DFT (r2SCAN) run on Hg3Cu2P10 (space group R3m, No. 160) finished: V/N = 19.4 Å³ per atom
BEEF-vdW run on 2-MnP4 finished: V/N = 14.7 Å³ per atom [measured: volume = 14.61 Å³/atom (diffraction)]
vdW-DF3-opt1 run on SnCuPd2 (space group P4/mmm, No. 123) finished: V/N = 15.3 Å³ per atom
PET-MAD-S 1.6 (machine-learned potential) run on Ag3Pd5 (space group Fmmm, No. 69) finished: V/N = 15.8 Å³ per atom